Calculated properties

When the strontium lutetium selenide SrLu₂Se₄ (space group Pnma, orthorhombic) is calculated with r2SCAN+rVV10, the magnetization M is 0.00 Bohr magnetons per atom.

When β-Ga2O3 (space group C2/m) is calculated with HSE06, the average volume per atom is 10.5 A^3/atom. Experiment gives it a volume of 10.44 Å³/atom (273 K, diffraction).